Computed values

Calculations on Ba5Re3O15F (P6_3cm) with r²SCAN yield an electron mass m* in the basal (ab) plane of 16 m₀ and an electron mass parallel to the c-axis of 42 m₀. With r²SCAN, we obtain for Ba2AgGe2Si (Fmmm) a 4p orbital population per Ge atom (occupied states) of 3.4, an E_F-referenced center of mass of the occupied Ge 4p partial DOS of -2.60 eV, a 3p orbital population per Si atom (occupied states) of 3.4 and an E_F-referenced center of mass of the occupied Si 3p partial DOS of -2.73 eV. With r²SCAN+rVV10, we obtain for cesium silver iodide (Cs3Ag2I7) (I4/mmm) (remark: metallic, and in good metals electrons carry most of the heat) a B/G of 3.96, a longitudinal sound velocity v_L of 2.29 km/s, a shear wave velocity of 1.00 km/s, an average sound speed v_avg of 1.12 km/s, a Debye temperature θ_D of 97 K and a minimum lattice thermal conductivity of 0.20 W/m-K. With r²SCAN+rVV10, we obtain for La8AsP3S4 (R-3m) a DOS at the Fermi level of 0.38 per eV per atom. With SevenNet-0 (machine-learned potential), we obtain for the Y-Zn-Ga compound YZn2Ga2 (P4/nmm) an elastic stiffness constant C44 of 12.37 GPa, an isotropic Poisson ratio (VRH) of 0.426, a longitudinal sound speed in the polycrystalline material of 3.728 km/s, a transverse wave speed c_T in a polycrystalline solid of 1.342 km/s and a θ_D from elastic constants of 171.4 K. Calculations on the Mo-Cr compound Mo3Cr4 (I4/mmm) with r²SCAN yield a largest spin magnetic moment in an atom-centered sphere of 2.11 Bohr magnetons. With r²SCAN, we obtain for the Mg–H complex (Mg_Hf–H_i) in o-hafnium(IV) oxide (Pca2_1) a binding energy E_b for Mg_Hf⁻² + H_i⁺¹ ⇌ (Mg_Hf-H_i)⁻¹ (positive means attraction) of 0.85 eV and a binding energy E_b for Mg_Hf⁻² + H_i⁻¹ ⇌ (Mg_Hf-H_i)⁻³ (positive means attraction) of -0.04 eV. In experiments on PbCu2O2 (C2/c), the band gap is 1.7 eV (powder, optical measurement). With HSE06+D3, we obtain for lead copper oxide (PbCu2O2) (C2/c) a calculated energy gap of 1.54 eV.